DFT results

Crystal & Space group & Case & expt. & Method & Remark & Result \\
\hline
monoclinic Pb₇Bi₄Se₁₃ & C2/m & - & band gap 0.29 eV (monoclinic) & PBE0 & - & computed least direct gap 1.63 eV \\
diamond cubic Si & Fd-3m & on the r2SCAN structure & smallest direct gap 3.29 eV (at 300 K, by electroreflectance, on a single crystal) & HSE06 & - & computed least direct gap 3.31 eV \\
scheelite-type NaTmMo₂O₈ & I4̄ & - & - & HSE06 & 4f levels left out & computed least direct gap 4.55 eV \\
SrYb(OH)2Br2 & P3m1 & - & - & HSE06 & - & computed least direct gap 2.30 eV; computed band gap with spin-orbit coupling 1.61 eV; computed least direct gap with spin-orbit coupling 1.69 eV \\
trigonal KYSnBr₆ & P3̄1c & - & - & HSE06 & - & computed least direct gap 4.45 eV; computed band gap with spin-orbit coupling 4.22 eV; computed least direct gap with spin-orbit coupling 4.22 eV \\
KNbO3 & Amm2 & - & - & HSE06 & - & computed least direct gap 4.36 eV; computed band gap with spin-orbit coupling 3.41 eV \\
orthorhombic RbBe₂PH₂ & Cmcm & - & - & HSE06 & - & computed least direct gap 3.39 eV; computed band gap with spin-orbit coupling 3.28 eV \\
orthorhombic CsCdPuTe₃ & Cmcm & - & - & HSE06 & - & computed least direct gap 2.08 eV \\